First-principles data

formula  symmetry  system  lab value  theory  result
B2BaO6Si  P1  -  -  r²SCAN  density 4.29 g/cm³; energy above competing phases 60 meV/atom; cohesive energy 6.53 eV/atom
H4LiNaNi  Pmmm  -  -  r²SCAN  density 2.24 g/cm³; energy above competing phases 34 meV/atom; cohesive energy 2.64 eV/atom; states at Fermi level 0.07 per eV per atom
InSc2  P63/mmc  -  a = 5.05, c = 6.3 Å (powder)  GGA-PBEsol  density 5.087 g/cm³; mean distance to the nearest neighbour 2.954 Å; lattice constant a 4.990 Å; lattice constant c 6.198 Å; mean distance from the In site to its 11 nearest neighbours 3.133 Å
AsScY  I4/mmm  -  -  GGA-PBE  density 5.15 g/cm³; cohesive energy 4.79 eV/atom; states at Fermi level 1.11 per eV per atom
VTaCO  P-6m2  -  -  GGA-PBEsol  density 9.372 g/cm³; mean distance to the nearest neighbour 2.043 Å; lattice constant a 3.539 Å; lattice constant c 4.246 Å; mean distance from the O site to its 5 nearest neighbours 2.075 Å
MgPdSe  F-43m  -  -  r2SCAN+rVV10  density 6.16 g/cm³; cohesive energy 3.70 eV/atom; states at Fermi level 0.092 per eV per atom
B3C2F3N2  Amm2  -  -  r2SCAN+rVV10  density 2.48 g/cm³; energy above competing phases 203 meV/atom; cohesive energy 6.22 eV/atom
GaHg2O6W  Imm2  spin-restricted  -  r²SCAN  density 9.19 g/cm³; cohesive energy 4.36 eV/atom
CoPTa  Pnma  spin-restricted  -  GGA-PBE  density 11.78 g/cm³; cohesive energy 6.38 eV/atom; states at Fermi level 0.73 per eV per atom
CdEr2Ga6Mg  Imm2  -  -  r²SCAN  density 7.73 g/cm³; energy above competing phases 47 meV/atom; states at Fermi level 0.29 per eV per atom
FeMoO7V  P-1  -  -  GGA-PBE  density 3.53 g/cm³; energy above competing phases -17 meV/atom; cohesive energy 5.76 eV/atom
Ba2O7SrZr2  I4/mmm  -  -  r²SCAN  density 5.76 g/cm³; energy above competing phases 42 meV/atom; cohesive energy 6.55 eV/atom